compound, space group, observed, functional, result
HfBa2O2S2, I4/mmm, -, r2SCAN meta-GGA, hole mass (in the ab plane) 0.66 m_e; hole mass (along c) 1.3 m_e
WLuO4Cl, P-1, -, r2SCAN meta-GGA, hole mass (along c) 0.69 m_e; hole mass (at 12° from the normal to the bc plane) 18 m_e; hole mass (at 5° from the normal to the ac plane) 39 m_e
BiSAt, P21/m, -, r²SCAN+rVV10, hole mass (along b) 0.85 m_e; hole mass (at 7° from [101]) 0.90 m_e; hole mass (at 10° from [10−1]) 3.2 m_e
BiSbS3, Pnma, -, r²SCAN+rVV10, hole mass (along a) 1.6 m_e; hole mass (along c) 1.6 m_e; hole mass (along b) 1.8 m_e
SnBSe3, P1, -, r²SCAN+rVV10, hole mass (at 15° from the normal to the bc plane) 0.25 m_e; hole mass (at 2° from [01−1]) 1.8 m_e; hole mass (at 15° from [011]) 3.8 m_e
CuSbOS, Pbcm, -, r2SCAN meta-GGA, hole mass (along b) 1.6 m_e; hole mass (along c) 3.1 m_e; hole mass (along a) 7.6 m_e
VAlMgO4, Imma, -, r²SCAN+U, hole mass (along c) 6.5 m_e; hole mass (along b) 9.3 m_e; hole mass (along a) 16 m_e
Ga2Bi2BaO7, C2, -, r2SCAN meta-GGA, hole mass (at 3° from the normal to the bc plane) 3.0 m_e; hole mass (at 3° from c) 5.7 m_e; hole mass (along b) 8.6 m_e
AlInBeSe4, I-4, -, r2SCAN meta-GGA, hole mass (in the ab plane) 0.91 m_e; hole mass (along c) 0.95 m_e
2H-MoS2, P63/mmc, "hole mass = 0.8 m_e (2H, in the basal plane, 20 K, ARPES)", r²SCAN+rVV10, hole mass (in the ab plane) 0.77 m_e; hole mass (along c) 0.80 m_e
PaTl5S5, C2/m, -, r²SCAN+rVV10, hole mass (along b) 0.76 m_e; hole mass (at 3° from c) 1.2 m_e; hole mass (at 3° from the normal to the bc plane) 9.3 m_e
HgAg2GeTe2S2, C2, -, r²SCAN+rVV10, hole mass (along b) 0.77 m_e; hole mass (at 30° from the normal to the bc plane) 0.80 m_e; hole mass (at 30° from c) 1.4 m_e